Computed values

When Ga3Te2S in Cm is calculated with optB86b-vdW, the calculated excess of a free layer's least direct gap over its band gap is 0.17 eV, the depth of a free layer's highest filled level below the vacuum's is 5.71 eV, the step in the vacuum level across a free layer is 0.00 eV, the calculated excess of a free layer's band gap over the crystal's is 1.16 eV and the net moment of a free layer is 0 μB per nm².
When tetragonal titanium telluride Ti5Te4 in I4/m is calculated with r²SCAN, the density is 5.97 g/cm³, the energy above competing phases is -83 meV/atom, the cohesive energy is 4.40 eV/atom and the states at Fermi level is 0.52 per eV per atom.
When SrCa3Pd2 in C2/m is calculated with r2SCAN+rVV10, the exfoliation energy is 54.7 meV/Å², the exfoliation energy is 241 meV/atom, the layer states at Fermi level is 0.61 per eV per atom, the layer work function is 2.91 eV and the layer thickness between outermost nuclei is 4.65 Å.
When tetragonal strontium zinc nitride Sr2ZnN2 in I4/mmm is calculated with HSE06 + spin-orbit coupling, the undoped conductivity over relaxation time (a, 900 K) is 0.00028 ×10¹⁸ per Ω m s and the undoped conductivity over relaxation time (c, 900 K) is 0.00041 ×10¹⁸ per Ω m s.
We ran HSE on Ru2Mn in P-3m1 (remark: not the ground state) and found that its calculated band gap is 0.00 eV.
We ran r²SCAN on tetragonal strontium magnesium nickel arsenide Sr2MgNi3As4 in P-4m2 and found that its nearest neighbours (Ni–As) is 2.40 Å, its nearest neighbours (Mg–As) is 2.60 Å and its nearest neighbours (Sr–As) is 3.21 Å.
We ran r²SCAN on orthorhombic terbium copper germanide Tb3Cu4Ge4 in Immm and found that its mean interband ε2 from 800 to 2500 nm is 18.
We ran GGA-PBEsol on Ag2CdGeSe2Te2 in C2 (+1% uniaxial strain along [010]) and found that its volume is 28.3 Å³/atom.
When orthorhombic potassium aluminum antimonide KAlSb4 in Pnma is calculated with r2SCAN+rVV10, the bulk modulus is 26 GPa.
When Sc7Sb2Te2 in Imm2 is calculated with r²SCAN, the states at Fermi level with spin-orbit coupling is 0.69 per eV per atom.
We ran r²SCAN on Be2CuGaTe4 in I-42m and found that its elastic constant C13 is 41.08 GPa, its elastic constant C33 is 87.56 GPa, its elastic constant C44 is 43.68 GPa, its Poisson's ratio (Hill average) is 0.251, its longitudinal speed of sound in a polycrystal is 4.316 km/s and its transverse speed of sound in a polycrystal is 2.488 km/s.
When rhombohedral barium tantalum phosphide BaTaP2 in R-3m is calculated with r²SCAN, the formation energy is -0.92 eV/atom.
When tetragonal GeMg4O5 in I4/mmm is calculated with r²SCAN, the formation energy is -2.44 eV/atom.
We ran r2SCAN+rVV10 on KPuBr6 in R-3 and found that its energy above hull is 89 meV/atom, its cohesive energy is 3.12 eV/atom, its density is 4.44 g/cm³ and its formation energy with spin-orbit coupling is -1.459 eV/atom.
When Rh2Al9 in P21/c is calculated with r²SCAN, the elastic constant (C44) is 82.9 GPa, the elastic constant (C55) is 62.0 GPa, the elastic constant (C66) is 70.1 GPa, the elastic constant (C15) is -18.6 GPa, the elastic constant (C25) is 4.7 GPa and the elastic constant (C35) is -12.4 GPa.
When AgSO3 in P21/c is calculated with r²SCAN, the electron mass (at 3° from [10−1]) is 0.71 m_e, the electron mass (at 23° from the normal to the bc plane) is 2.1 m_e and the electron mass (along b) is 2.7 m_e.
We ran r2SCAN+rVV10 on orthorhombic nickel vanadium telluride NiVTe2 in Pmna and found that its formation energy is -0.41 eV/atom.
When Cs2Th(AsO4)2 in I41/amd is calculated with r²SCAN, the energy above hull is 0.0 meV/atom, the cohesive energy is 5.05 eV/atom, the density is 5.12 g/cm³ and the formation energy with spin-orbit coupling is -2.295 eV/atom.
We ran r²SCAN on trigonal hafnium mercury nitride Hf2Hg2N in P-3m1 and found that its volume is 17.6 Å³/atom.
We ran r²SCAN on TaNb4W4 in I4/mmm and found that its formation energy is -0.06 eV/atom.
We ran PBEsol+D3(BJ) on bcc In and found that its volume is 24.3 Å³/atom. In experiments on In (I4/mmm), the volume is 26.14 Å³/atom (diffraction).
When triclinic calcium titanium molybdenum oxide Ca2TiMoO6 in P-1 is calculated with r2SCAN+U, the distance to the next valence band of its spin is 0.01 eV.
When monoclinic potassium mercury fluoride KHg2F5 in P21/c is calculated with r²SCAN, the bulk modulus is 61 GPa.
We ran r2SCAN+rVV10 with HSE06 band edges on Pca21 HfO2(210) on R-3c InF3(01-12) and found that its valence offset (film less substrate) is 2.92 eV and its conduction offset (film less substrate) is 2.52 eV.
When WGe4C5 in R3m is calculated with GGA-PBEsol, the density of states within about 0.2 eV of the Fermi level is 0.140 states/eV per atom.
When tetragonal yttrium zinc selenide Y5ZnSe4 in I4/m is calculated with r²SCAN, the width of hyperbolic range is 0.00 eV and the mean interband ε2 from 800 to 2500 nm is 24.
When orthorhombic intermetallic Ti4Mn3Co in Pmmm is calculated with r²SCAN, the interband ε2 (0.5 eV) is 65, the interband ε2 (0.75 eV) is 39, the interband ε2 (1 eV) is 27, the interband ε2 (1.25 eV) is 21, the interband ε2 (1.5 eV) is 20 and the interband ε2 (2 eV) is 18.
We ran r2SCAN with HSE06 band edges on Tb replacing K in trigonal K2GeF6 and found that its unpaired electrons outside 4f shells (charge +2) is 0.00, its unpaired electrons outside 4f shells (charge +1) is 1 and its unpaired electrons outside 4f shells (charge 0) is 0.00.
When cubic calcium gold antimonide Ca2AuSb in Fm-3m is calculated with r2SCAN+rVV10, the energy above hull is 43 meV/atom, the cohesive energy is 3.77 eV/atom, the density is 6.42 g/cm³ and the formation energy with spin-orbit coupling is -0.997 eV/atom.
We ran r2SCAN+U on Mn2Ge3O8 in C2/m and found that its formation energy is -1.97 eV/atom.
When Al0.78Ti0.22O1.61 glass is calculated with r2SCAN+rVV10 (remark: a learned potential made the glass), the electronic dielectric constant is 3.41 and the static dielectric constant is 12.3.
We ran r2SCAN+rVV10 on the (100) surface of Zn2Sb(BO3)3 in C2/c and found that its surface semilocal ionisation energy is 7.67 eV and its surface semilocal electron affinity is 4.62 eV.